{"compound": "dibarium ferrite", "space_group": "Pbam", "method": "r2SCAN+U", "net spin moment [μ_B/atom]": 0.00}
{"compound": "LaIrGe (lanthanum iridium germanide)", "space_group": "P4/nmm", "method": "r²SCAN", "net spin moment [μ_B/atom]": 0.00}
{"compound": "MnRuAs (manganese ruthenium arsenide)", "space_group": "P4/nmm", "method": "r²SCAN", "net spin moment [μ_B/atom]": 0.00, "measured": "MnRuAs (P-62m): saturation moment per atom = 1.32 μB (powder, saturation magnetization)"}
{"compound": "Tl7Sm6GaSe14 (thallium samarium gallium selenide)", "space_group": "R-3", "method": "r2SCAN+rVV10", "remark": "4f moments left out", "net spin moment [μ_B/atom]": 0.00}
{"compound": "La2Ni3Zn14", "space_group": "R-3m", "method": "r²SCAN", "net spin moment [μ_B/atom]": 0.00}
{"compound": "NiTa2Se4 (nickel tantalum selenide)", "space_group": "P3m1", "method": "r2SCAN+rVV10", "net spin moment [μ_B/atom]": 0.00}
{"compound": "rubidium hexafluorogermanate", "space_group": "P-3m1", "method": "r²SCAN", "net spin moment [μ_B/atom]": 0.00}
{"compound": "BaMnSbAs", "space_group": "P4/nmm", "method": "r²SCAN", "net spin moment [μ_B/atom]": 0.00}
{"compound": "ZrTi2O6 (zirconium titanium oxide)", "space_group": "Imma", "method": "r²SCAN", "net spin moment [μ_B/atom]": 0.00}
{"compound": "thallium bromide", "space_group": "P42/nmc", "method": "r2SCAN+rVV10", "net spin moment [μ_B/atom]": 0.00}
{"compound": "Ba3PbSe4 (barium lead selenide)", "space_group": "Pm-3m", "method": "r2SCAN+rVV10", "net spin moment [μ_B/atom]": 0.00}
{"compound": "BaYAgTe3", "space_group": "Cmcm", "method": "HSE06+D3", "net spin moment [μ_B/atom]": 0.00}